{"formula": "ZnNiZrO₅", "sg": "P1̄", "xc": "r2SCAN+U", "formation energy [eV per atom]": -2.10}
{"formula": "C₁₃H₁₁N₃O₃S", "sg": "C2", "xc": "r2SCAN+rVV10", "formation energy [eV per atom]": -0.11}
{"formula": "BiSb₃Ge₂O₁₀", "sg": "P1", "xc": "MACE-MPA-0 (machine-learned potential)", "formation energy [eV per atom]": -1.58}
{"formula": "NbMo", "sg": "Imma", "xc": "GGA-PBEsol", "formation energy [eV per atom]": -0.12}
{"formula": "NbNiCuAl", "sg": "F4̄3m", "xc": "DFT-LDA", "formation energy [eV per atom]": -0.30}
{"formula": "ScRu₂Sn", "sg": "Fm3̄m", "xc": "r2SCAN meta-GGA", "formation energy [eV per atom]": -0.54}
{"formula": "HfVF₆", "sg": "Fm3̄m", "xc": "HSE06 hybrid DFT", "formation energy [eV per atom]": -3.72}
{"formula": "YRu₂GaC", "sg": "Cmcm", "xc": "r2SCAN meta-GGA", "formation energy [eV per atom]": -0.47}
{"formula": "CaY₂Cu₂", "sg": "P4/mbm", "xc": "r2SCAN meta-GGA", "formation energy [eV per atom]": -0.09}
{"formula": "Pb₃HgSTe₃", "sg": "R3m", "xc": "WC", "remark": "doubtful: it includes the strain energy of another functional's geometry", "formation energy [eV per atom]": -0.31}
{"formula": "A15 trivanadium silicide", "sg": "Pm3̄n", "xc": "BEEF-vdW", "formation energy [eV per atom]": -0.46, "observed": "formation enthalpy -186 kJ/mol"}
{"formula": "Sn₅SSe₄", "sg": "I4/mmm", "xc": "DFT-LDA", "remark": "doubtful: it includes the strain energy of another functional's geometry", "formation energy [eV per atom]": -0.45}
{"formula": "Sc8Pd2Pt", "sg": "C2/m", "xc": "r2SCAN meta-GGA", "formation energy [eV per atom]": -0.62}
{"formula": "W₂MoGe", "sg": "P4/nmm", "xc": "r2SCAN meta-GGA", "formation energy [eV per atom]": -0.04}
{"formula": "In₄SiGeS₂Te₄", "sg": "Amm2", "xc": "GGA-PBEsol", "formation energy [eV per atom]": -0.19}
{"formula": "Y₃FeSb", "sg": "Pm3̄m", "xc": "PET-OMat-S (machine-learned potential)", "formation energy [eV per atom]": -0.24}
{"formula": "Sb₂Se₃ (antimony selenide)", "sg": "R3̄c", "xc": "GGA-PBEsol", "formation energy [eV per atom]": -0.17, "observed": "Sb2Se3 (phase not stated): formation enthalpy -133 kJ/mol (298.15 K, derived from enthalpy of mixing at 935 K, liquid mixing calorimetry)"}
{"formula": "Nb₂N₃", "sg": "P2₁/c", "case": "no spin", "xc": "r2SCAN meta-GGA", "formation energy [eV per atom]": -1.13}
{"formula": "CaAu₅Al", "sg": "I4̄m2", "xc": "r2SCAN meta-GGA", "formation energy [eV per atom]": -0.52}
{"formula": "La₃Ni", "sg": "Cmcm", "xc": "r2SCAN meta-GGA", "formation energy [eV per atom]": -0.14, "observed": "La3Ni (Pnma): formation enthalpy -0.135 eV/atom"}
{"formula": "Cr₂Cu₅Ni", "sg": "I4/mmm", "xc": "PET-OMat-S (machine-learned potential)", "formation energy [eV per atom]": 0.21}
{"formula": "KNa₂BiI₆", "sg": "C2", "xc": "r2SCAN+rVV10", "formation energy [eV per atom]": -1.11}
{"formula": "Co₂ClF₃", "sg": "C2/m", "xc": "r2SCAN+U+rVV10", "formation energy [eV per atom]": -1.93}
{"formula": "MgLa₂ZrO₆", "sg": "R3̄", "xc": "SOGGA", "formation energy [eV per atom]": -3.34}